Compound  Space group  Functional  Remark  Result  measured
Ba2Ge5O18Si3  P-6, #174  r²SCAN  signs depend on the cell's orientation  piezoelectric strain coefficient (d11) 0.5 pC/N; piezoelectric strain coefficient (d22) 0.0 pC/N  -
In3AsSe3  Cm  r2SCAN + SOC  The undoped crystal's own electrons and holes change the coefficient by 10 μV/K or more up to 10¹⁸ per cm³ at 600 K and up to 10¹⁹ at 900 K, and the second set's often at heavier doping and lower temperature too. Those values, of which some even have their sign reversed, hang on the gap, and on giving electrons and holes the same relaxation time. r2SCAN usually makes a gap too narrow. HSE06 gives these bands a gap of 0.91 eV  undoped Seebeck coefficient (third, 300 K) -738 μV/K; undoped Seebeck coefficient (third, 600 K) -380 μV/K; undoped Seebeck coefficient (third, 900 K) -274 μV/K  -
Ca2RhIn  Cm  r2SCAN+rVV10  -  volume 26 Å³/atom  -
AlPdPtZn  F-43m, #216  r²SCAN  metallic, and in good metals electrons carry most of the heat  bulk over shear modulus 5.94; longitudinal sound speed 4.41 km/s; transverse sound speed 1.64 km/s; mean sound speed 1.86 km/s; Debye temperature 229 K; minimum lattice thermal conductivity 0.73 W/(m K)  -
LaRu2YZn  Imm2, #44  r²SCAN  -  wavelength (dip in reflectance) 570 nm; reflectance (dip in reflectance) 51 %  -
LaVNO  P4/mmm  HSE06  -  calculated band gap 1.4 eV  -
Ag2Ga2SSe3  C2, #5  r2SCAN + SOC  The undoped crystal's own electrons and holes change the coefficient by 10 μV/K or more up to 10¹⁸ per cm³ at 900 K, and the second set's often at heavier doping and lower temperature too. Those values hang on the gap, and on giving electrons and holes the same relaxation time. r2SCAN usually makes a gap too narrow. HSE06 gives these bands a gap of 1.61 eV  undoped conductivity over relaxation time (600 K) 0.00016 ×10¹⁸ per Ω m s; undoped conductivity over relaxation time (900 K) 0.010 ×10¹⁸ per Ω m s  -
LiNp2RbS4  Cmcm, #63  r²SCAN  -  energy above hull 0.0 meV/atom; cohesive energy 4.81 eV/atom; density 5.61 g/cm³  -
Cl6Ge2Ni  P-3, #147  r2SCAN+rVV10  -  hole mass (harmonic mean over directions) 2.944 m_e; shear modulus (Hill average) 9.50 GPa; Young's modulus (Hill average) 24.33 GPa; largest spin moment on one atom 1.581 μB; Poisson's ratio (Hill average) 0.281  -
Ag4F4K3N4NaO12  Pm, #6  r²SCAN  -  formation energy -1.0 eV/atom  -
HfGeO4  Pmn21  r²SCAN  -  volume 11 Å³/atom  HfGeO4 (I41/a): volume 10.34 Å³/atom (diffraction)
F-43m GaP(110) on Pnnm RuSb2(110)  -  r2SCAN+rVV10 with HSE06 band edges  -  valence offset (film less substrate) -0.197 eV; conduction offset (film less substrate) 1.49 eV  -